Calculated properties

Crystal; Space group; Case; Functional; Remark; Result; experimental value
Al2GaP2As; I-4m2; -; PET-MAD-S 1.6 (machine-learned potential); -; "lowest optical phonon at the zone centre (negative if imaginary) 98.47 cm⁻¹; mean lattice thermal conductivity at 300 K 45.13 W/(m K); lattice thermal conductivity across the c axis at 300 K 51.67 W/(m K); mean lattice thermal conductivity at 300 K with a single isotope of each element 46.32 W/(m K)"; -
Ta2AsP; P-6m2; -; GGA-PBE; -; "density of states within about 0.2 eV of the Fermi level 0.154 states/eV per atom; mean Fermi velocity 3.783 10⁵ m/s"; -
NaMoO2; R-3m; -; r²SCAN linear response; -; Curie-Weiss temperature by linear response -1357 K; -
LiTaN₂; I4₁/amd, no. 141; -; r²SCAN+rVV10; without LO-TO splitting; top optical phonon 632 cm⁻¹; -
12R-Cs₂NaAlF₆; -; -; r²SCAN; -; electronic permittivity 2.19; -
MnP-type NiSi; Pnma; -; GGA-PBE; -; volume 12.2 Å³ per atom; volume = 12.09 Å³/atom (diffraction)
half-Heusler LiZnN; -; at 5 GPa; LDA; -; lowest optical phonon at the zone centre (negative if imaginary) 378.7 cm⁻¹; -
BaSrPd2H4; P4/mmm; -; r²SCAN; -; energy of formation -0.57 eV per atom; -
LaNiO3; R-3c; double counting: fixed, kelvin: 600; PBEsol+DMFT at 600 K with a fixed double counting; -; magnetic ions' share of the states at the poorer edge of the gap by DMFT, taken as 0 if there is no gap or a wide band sets it 0.0 %; -
N₂/NaF(001) adsorption system at a substrate strain of −1%; -; -; CCSD(T) embedded in MP2 and periodic PBE-D3; -; binding energy 0.0747 eV; -
GaAs, doped with 10^19.49 cm⁻³ Be, grown at 1000 °C with anion share 0.5 and 10^−1 bar of hydrogen, annealed at 475 °C; -; -; HSE (33% exact exchange) defect energies in mass action; -; "log10 of the holes per cm³ 19.49; log10 of the compensating charge per cm³ 15.37; log10 of the solubility per cm³ 20.30; supersaturation -0.418 eV"; -
1T-HfS₂; -; 2D sheet, 1 layer; PBE+D3(BJ); -; cleavage energy 0.39 J/m²; -
Th3Ge3BH2; P-62m; -; r²SCAN; -; energy of formation -0.65 eV per atom; -
Li5SrYbBi3; I4mm; -; r²SCAN+rVV10; -; computed least direct gap 0.17 eV; -
wurtzite ZnO; P63mc; at 6 GPa; PBEsol on HSE06 bands + SOC; -; "electron mobility at 300 K (mean over directions) 271.5 cm²/(V s); electron mobility at 300 K (in the basal plane) 297.2 cm²/(V s); electron mobility at 300 K (along c) 220.3 cm²/(V s)"; "ZnO (hexagonal, P63mc): electron mobility = 150 cm²/(V s) (single crystal, 9.3e+16 carriers per cm³, in the basal plane, Hall mobility, hydrothermal, n-type); ZnO (wurtzite, P63mc) at ambient pressure: electron mobility = 200 cm²/(V s) (bulk), electron mobility = 170 cm²/(V s) (single crystal, along c, 300 K, Hall mobility)"
HfTe; P-6m2, no. 187; -; GGA-PBEsol; -; energy of formation -0.75 eV per atom; -
HgCdSSe; P3m1; -; MACE-MPA-0 (machine-learned potential); -; "shear modulus (Hill average) 13.74 GPa; Young's modulus (Hill average) 37.29 GPa; elastic constant C11 60.85 GPa; elastic constant C12 35.41 GPa; elastic constant C13 29.98 GPa; elastic constant C33 79.31 GPa"; -
CaSnTe₂; P4/nmm, no. 129; -; r²SCAN, of the electrons alone, at long wavelengths; -; "birefringence 1.836; refractive index 4.540"; -
cubic LaAlO3; Pm-3m; +1.5% biaxial strain in the (001) plane; MACE-MPA-0+D3(BJ) (machine-learned potential); -; lowest optical phonon at the zone centre (negative if imaginary) 121.2 cm⁻¹; -
B3 BeSe; -; -1.5% uniaxial strain along [111]; GGA-PBEsol; -; "lowest optical phonon at the zone centre (negative if imaginary) 511.8 cm⁻¹; mean lattice thermal conductivity at 300 K 113.2 W/(m K); lattice thermal conductivity across the c axis at 300 K 111.8 W/(m K); lattice thermal conductivity along the c axis at 300 K 115.8 W/(m K); mean lattice thermal conductivity at 300 K with a single isotope of each element 275.0 W/(m K)"; -
CsCl-type GaRu; -; -; PBEsol+SOC; -; "density of states within about 0.2 eV of the Fermi level 0.882 states/eV per atom; mean Fermi velocity 4.766 10⁵ m/s"; -
Be2SeS; P-4m2; -; r²SCAN; -; "density 3.40 g/cm³; energy above competing phases 16 meV/atom; cohesive energy 4.33 eV/atom"; -
MgO; Fm-3m; -; GGA-PBE; -; "elastic constant C44 143.7 GPa; Poisson's ratio (Hill average) 0.188; longitudinal speed of sound in a polycrystal 9.465 km/s; transverse speed of sound in a polycrystal 5.867 km/s; elastic Debye temperature 907.5 K"; C44 = 155.8 GPa (293 K), Poisson's ratio = 0.18 (298 K), longitudinal speed of sound = 9.7 km/s (rock salt, polycrystal), transverse speed of sound = 6.03 km/s (295 K, Voigt-Reuss-Hill average of measured elastic constants), Debye temperature = 946 K (periclase, single crystal)
Gd₂ZnAl₃; P6₃/mmc, no. 194; -; GGA-PBE; metallic, and in good metals electrons carry most of the heat; "Debye mean of the sound speeds 3.01 km/s; highest sound speed in any direction 4.87 km/s; lowest sound speed in any direction 2.50 km/s; acoustic impedance of a polycrystal 28.9 MRayl; least lattice thermal conductivity at 300 K by Cahill's model 0.70 W/(m K)"; -
Li₂SrSb₂; I4/mmm, no. 139; -; GGA-PBE; -; "density 4.45 g/cm³; energy above competing phases 20 meV/atom; cohesive energy 2.79 eV/atom; states at Fermi level 0.19 per eV per atom"; -
GaOBr; Pca2₁, no. 29; -; r²SCAN+rVV10; -; volume 21.1 Å³ per atom; -
scheelite-type SrMoO₄; I4₁/a, no. 88; -; r²SCAN; doubtful: it includes the strain energy of another functional's geometry; energy of formation -2.79 eV per atom; formation enthalpy = -1549 kJ/mol (298 K, Kubaschewski's thermochemical tables)
Ba₂PdTiO₆; Fm-3m, no. 225; -; HSE; -; energy of formation -2.29 eV per atom; -
MgPt₅P; P4/mmm, no. 123; -; r²SCAN; -; energy of formation -0.64 eV per atom; -
CdZnS2; P-4m2; at 2 GPa; PET-MAD-S 1.6+D3(BJ) (machine-learned potential); -; "mean lattice thermal conductivity at 300 K 11.62 W/(m K); lattice thermal conductivity across the c axis at 300 K 12.62 W/(m K); lattice thermal conductivity along the c axis at 300 K 9.616 W/(m K); mean lattice thermal conductivity at 300 K with a single isotope of each element 12.37 W/(m K)"; -
RhAl3; Pm-3m; -; WC; -; "density of states within about 0.2 eV of the Fermi level 0.310 states/eV per atom; mean Fermi velocity 6.251 10⁵ m/s"; -
Ag₂BaSnSe₄; I222, no. 23; -; HSE; -; computed band gap 0.87 eV; band gap = 1.42 eV (orthorhombic)